Formula, Symmetry, Case, Functional, Atomic volume [A^3/atom], measured
Y3As2P, P-3m1, -, r2SCAN, 24, -
Ca2Cu4In3, Cmce, -, r2SCAN, 20, -
CuIr3Y2Si4, P-4m2, -, r2SCAN, 17, -
Cu2LuLaO4, P-3m1, -, GAM, 17, -
Pb4SSe2Te, R3m, -, PET-OMAD-S (machine-learned potential), 29, -
rock-salt LiCl, Fm-3m, -, "PET-OMat (a learned potential that was trained on PBE), at its own relaxed structure and not DFT's", 17, volume = 17.00 Å³/atom (diffraction)
MnK2Br2Cl2, Immm, -, r2SCAN+U+rVV10, 28, -
IrMg23La6, Fm-3m, -, r2SCAN, 26, -
AlCrS3, Cmc21, -, r2SCAN+rVV10, 19, -
ErSiS, P3m1, -, r2SCAN, 20, -
V4OF11, C2, -, r2SCAN+U, 13, -
URbCsSe3, C2/c, -, r2SCAN+rVV10, 39, -
BaAu2Sn, R-3m, -, r2SCAN, 28, -
PtPd3Tl2S6, P-3m1, -, r2SCAN, 22, -
TeSeO6, R32, superlattice with 2/2 periodicity, r2SCAN, 10, -
AuSrP, P63/mmc, -, r2SCAN, 23, -
Ga3RhSc2, P63/mmc, -, r2SCAN, 17, -
IrCr4V5, P4/mmm, -, r2SCAN, 13, -
C10H8AgN3O2, P2/c, -, r2SCAN+rVV10, 10, "volume = 10.35 Å³/atom (220 K, diffraction)"
La3Y2LuSb3As3, Cm, -, r2SCAN+rVV10, 29, -
Ga5AlP4As2, P3m1, -2% uniaxial strain along [11-20], PBEsol, 21, -
CuAsTe3, Cmc21, -, LDA, 27, -
Cd5HgBr12, C2/m, -, r2SCAN+rVV10, 29, -
NiCu6Zn, P4/mmm, +0.75% biaxial strain in the (001) plane, PBEsol, 11, -
BaY2F8, C2/m, -, r2SCAN, 14, -
InCsC2S6, R-3, -, r2SCAN, 27, -
Cs2RbCdH5, I4/mcm, -, r2SCAN, 24, -
HgCsN3O6, R3, under biaxial strain of -1.5% in the (0001) plane, PBEsol, 15, -
orthorhombic ZnGeN2, Pna21, -, rVV10, 12, volume = 11.40 Å³/atom (diffraction)
V0.25Mo0.75, Im-3m, chemically disordered alloy, r2SCAN, 15, -
Ga2Fe3Si3, P-1, -, r2SCAN, 12, -
Zr4Sb2AsP, P-3m1, -, PET-MAD-S 1.6 (machine-learned potential), 22, -